Simulation summary

Formula, Space group, Case, experiment, Theory, Remark, Result
"1.15 µm of GaAs, doped to 1e15 cm⁻³", -, -, -, VASP (PBE), -, V_(BR) 26.9 V; log₁₀ tunnelling current density at breakdown 2.64 A/cm²; electron drift velocity at the onset of breakdown 0.552 10⁷ cm/s; electric field F at α_h = 10⁴ cm⁻¹ 0.215 MV/cm
wurtzite indium phosphide, -, -, "InP (F-43m): electron mobility 4500 cm²/(V s) (298 K, representative value), hole mobility 150 cm²/(V s) (295 K); InP (phase not stated): electron mobility 4600 cm²/(V s) (300 K, drift mobility, purest material available), electron mobility 4600 cm²/(V s) (single crystal, 298 K, typical bulk value)", PBEsol on HSE06 bands+SOC, doubtful, "directionally averaged electron mobility at 300 K 3243 cm²/Vs; ab-plane electron mobility μ_e at T = 300 K 3079 cm²/Vs; electron mobility μ_e in the c direction at 300 K 3571 cm²/Vs; μ_h,ab (300 K) 156.6 cm²/Vs"
TiVC2, P63/mmc, -, -, DFT (r2SCAN), -, net magnetization 0.15 μB/atom
C54-titanium disilicide, -, +0.75% uniaxial strain along [010], unstrained TiSi2 (Fddd): volume 14.14 Å³/atom (diffraction), DFT-LDA, -, V/N 13.6 Å³ per atom
Ba2CuTeO6, I4/mmm, -, -, DFT (r2SCAN), -, computed minimum vertical gap between the valence and conduction bands 1.21 eV
Ti₂NbTa₃C₆, C2, -, -, DFT (PBE), -, computed band gap 0.00 eV
CsIn4Br5, I4, -, -, r2SCAN+rVV10, -, V/N 37.1 Å³ per atom
Sc₄Cs₃S₈, R3̄m, -, -, DFT (r2SCAN), -, crystallographic density D_x 3.42 g/cm³; ΔE vs. competing phases 36 meV atom⁻¹; cohesive energy per atom 4.70 eV per atom; D(E_F) 0.42 per eV per atom
BiNbS2, R3m, -, -, DFT (PBEsol), -, V/N 21.3 Å³ per atom
MgGeO₂, Cmc2₁, "+1.5% uniaxial strain along [010], other dimensions held", -, rev-vdW-DF2, -, directionally averaged hole effective mass (harmonic mean) 1.002 m0; elastic strain energy 0.601 meV atom⁻¹; uniaxial stress (tension positive) 1.379 GPa
As8S16, P4, -, -, r2SCAN+D4, -, crystallographic density D_x 2.14 g/cm³
Au₂Sr, Fd3̄m, -, Au2Sr (Imma): volume 24.15 Å³/atom (diffraction), DFT (r2SCAN), -, V/N 23.0 Å³ per atom
Lu, P63/mmc, -, volume 29.50 Å³/atom (diffraction), DFT (PBEsol), -, V/N 27.5 Å³ per atom
VBa₂N₃, Cmce, -, -, r2SCAN+rVV10, -, lowest zone-center optical phonon frequency 54 cm⁻¹; wavenumber of the highest vibrational mode at the Brillouin zone center with TO–LO splitting 919 cm⁻¹; mean wavenumber of the polar vibrational modes 123 cm⁻¹
GaCaBa₂, Cmmm, -, -, DFT (r2SCAN), -, crystallographic density D_x 3.47 g/cm³; cohesive energy per atom 2.43 eV per atom; D(E_F) 0.863 per eV per atom
L-SbOF, Pnma, -, -, hybrid DFT (HSE06), -, computed minimum vertical gap between the valence and conduction bands 4.88 eV
InGaCu₂Se₄, I4̄, -, -, DFT (r2SCAN), doubtful: it includes the strain energy of another functional's geometry, formation energy from the elements -0.56 eV per atom
Ni2SbP3, Pc, -, -, DFT (r2SCAN), -, V/N 17.0 Å³ per atom
CdLiCsSe₂, I4̄m2, -, -, r2SCAN+rVV10, -, crystallographic density D_x 4.88 g/cm³; ΔE vs. competing phases -44 meV atom⁻¹; cohesive energy per atom 3.08 eV per atom
Al₃NiPtCo, P4mm, -, -, DFT (PBEsol), -, wavenumber of the lowest-lying optical phonon at the Brillouin zone centre (negative if imaginary) 82.69 cm⁻¹; ab-plane electron-phonon resistivity at 300 K 12.00 μΩ·cm; phonon contribution to the c-axis resistivity at 300 K 10.75 μΩ·cm; electron-phonon interaction constant lambda 0.432; mean free path l_e of conduction electrons at 300 K 16.75 nm
Al₆WTi, P4/mmm, -, -, DFT (PBEsol), -, wavenumber of the lowest-lying optical phonon at the Brillouin zone centre (negative if imaginary) 132.2 cm⁻¹; ab-plane electron-phonon resistivity at 300 K 43.92 μΩ·cm; phonon contribution to the c-axis resistivity at 300 K 53.08 μΩ·cm; electron-phonon interaction constant lambda 0.239; mean free path l_e of conduction electrons at 300 K 7.857 nm
lonsdaleite silicon, -, at 4 GPa, "Si (Fd-3m) at ambient pressure: density 2.33 g/cm³ (bulk); Si (δ-Si, α-La type, P63/mmc) at ambient pressure: a = 3.8, c = 6.28 Å (decompressed from β-Si)", DFT (PBEsol), -, a-axis lattice constant 3.776 angstrom; unit-cell parameter c 6.245 angstrom; crystallographic density D_x 2.419 g/cm³; nearest-neighbor distance averaged over all atoms 2.318 angstrom; shortest bond length from Si to its first coordination sphere 2.318 angstrom; d_max from Si to its first coordination shell 2.334 angstrom
La2FeRhO6, R-3, -, -, r2SCAN+U, -, maximum local magnetic moment 3.92 μB; magnetisation μ_0M 0.00 T; magnetic energy difference ΔE = E_other − E_FM (lowest-energy other order) -16 meV per magnetic atom
BaAl2GeSi, P4/mmm, no spin, -, DFT (r2SCAN), -, B_0 51 GPa